* MnAgO<sub>2</sub> in C2/m, #12: r2SCAN+U maximum local moment m<sub>max</sub> 3.00 μ_B, saturation magnetisation μ_0M_s 0.78 T, magnitude of the spin polarization at the Fermi level 92 %, ferromagnetic stabilization energy relative to the lowest competing magnetic order 11 meV per magnetic atom
* Lu7Pt10 in Cmce, no spin: DFT-r2SCAN calculated energy band gap 0.0 eV
* HfMgN<sub>2</sub> in R-3m, #166: DFT-r2SCAN V/N 11 A^3/atom
* K2S2O7 in C2: r2SCAN+rVV10 magnetic moment 0.0 μB per atom
* pyrite PdSe<sub>2</sub> (010), film thickness 12.5 Å: RPBE calculated energy band gap 0.0 eV [measured: bulk PdSe2 (layered pentagonal, Pbca): band gap 0.49 eV (300 K, photoconductor spectral response)]
* D022 Al<sub>3</sub>Nb in I4/mmm, #139, +2% uniaxial deformation along [110], cell otherwise fixed: PET-MAD-S 1.6 (machine-learned potential) (remark: without LO-TO splitting) highest phonon wavenumber at q = 0 (without LO–TO splitting) 349 cm^-1
* L10 CuNi: DFT-PBEsol resistivity ρ at 300 K 4 micro-ohm cm
* ZnNaSb in P4/nmm, #129: DFT-r2SCAN near-Fermi-level density of states (DOS, window half-width ≈ 0.2 eV) 0.065 states/eV per atom
* As<sub>3</sub>O<sub>3</sub>Br<sub>3</sub> in P31m, #157: the Bethe-Salpeter equation (on r2SCAN's bands) E<sub>b</sub>^BSE (lowest singlet exciton) 1.074 eV, energy of the first bright exciton relative to the lowest singlet exciton 0.000 meV, total oscillator strength density of the lowest-lying bright exciton 3.14 per nm³, first bright exciton's oscillator strength in its most strongly absorbed polarisation 9.4 per nm³, singlet–triplet energy gap ΔE<sub>ST</sub> 507.5 meV
* Pt<sub>4</sub>NiLa in P-6m2, #187: DFT-PBE shear modulus of elasticity 66.7 GPa, Young's modulus (Y) 177 GPa
* Lu5YCu4 in Cm: DFT-r2SCAN heat of formation -0.2 eV per atom
* CuF<sub>2</sub> in Pbca, #61: DFT-r2SCAN V/N 11 A^3/atom [measured: CuF2 (P21/c): volume 11.57 Å³/atom (diffraction)]